Calculated properties

At the r²SCAN level, benitoite-type SnBaSi3O9 (remark: without LO-TO splitting) shows a maximum zone-center phonon frequency (no LO-TO splitting) of 1124 cm-1.
At the SevenNet-l3i5+D3(BJ) (machine-learned potential) level, Al2LuScO6 [#164] (remark: without LO-TO splitting) shows a maximum zone-center phonon frequency (no LO-TO splitting) of 763 cm-1.
According to r2SCAN+rVV10, SnOF2 [#29] (remark: without LO-TO splitting) has a maximum zone-center phonon frequency (no LO-TO splitting) of 684 cm-1.
According to HSE, gamma-bismuth stannate (remark: without LO-TO splitting) has a maximum zone-center phonon frequency (no LO-TO splitting) of 726 cm-1.
According to GGA-PBEsol, Tl2Li3Br5 [#12] (biaxially strained by +1% in the (001) plane, cell otherwise fixed) (remark: without LO-TO splitting) has a maximum zone-center phonon frequency (no LO-TO splitting) of 334 cm-1.
According to GGA-PBEsol, CuFeN [#129] (under 12 GPa) (remark: without LO-TO splitting) has a maximum zone-center phonon frequency (no LO-TO splitting) of 483 cm-1.
According to rVV10, Mo2TiSe6 [#156] (-1.5% biaxial strain parallel to (0001)) (remark: without LO-TO splitting) has a maximum zone-center phonon frequency (no LO-TO splitting) of 326 cm-1.
At the PET-OMat-S+D3(BJ) (machine-learned potential) level, ordered In0.8Al0.2Sb [#119] (+1.5% [110]/[001] shear strain) (remark: without LO-TO splitting) shows a maximum zone-center phonon frequency (no LO-TO splitting) of 303 cm-1.
According to r²SCAN, InMnAg2S4 [#82] (remark: without LO-TO splitting) has a maximum zone-center phonon frequency (no LO-TO splitting) of 317 cm-1.
At the r²SCAN level, ordered ZnSe0.25Te0.75 [#160] (remark: without LO-TO splitting) shows a maximum zone-center phonon frequency (no LO-TO splitting) of 219 cm-1.
At the HSE level, Fe3CrZr2 [#166] (remark: not the ground state; doubtful; without LO-TO splitting) shows a maximum zone-center phonon frequency (no LO-TO splitting) of 328 cm-1.
At the HSE level, GaIn2Zr [#139] (under 1 GPa) (remark: without LO-TO splitting) shows a maximum zone-center phonon frequency (no LO-TO splitting) of 197 cm-1.
In experiments on MoS2 (P63/mmc), the highest zone-centre phonon is 470 cm⁻¹ (300 K, infrared reflectivity). According to r2SCAN+rVV10, 2H-MoS2 [P63/mmc] (remark: without LO-TO splitting) has a maximum zone-center phonon frequency (no LO-TO splitting) of 475 cm-1.
At the SG4 level, Zn2La3 [#71] (remark: without LO-TO splitting) shows a maximum zone-center phonon frequency (no LO-TO splitting) of 155 cm-1.
According to r²SCAN, RuMn2Si [#216] (remark: without LO-TO splitting) has a maximum zone-center phonon frequency (no LO-TO splitting) of 315 cm-1.
According to LDA+U, palladium dioxide [#166] (with the lattice vectors of NiO2) (remark: doubtful: it relaxed to a cell whose proportions differ from the given one's by over 8%; without LO-TO splitting) has a maximum zone-center phonon frequency (no LO-TO splitting) of 662 cm-1.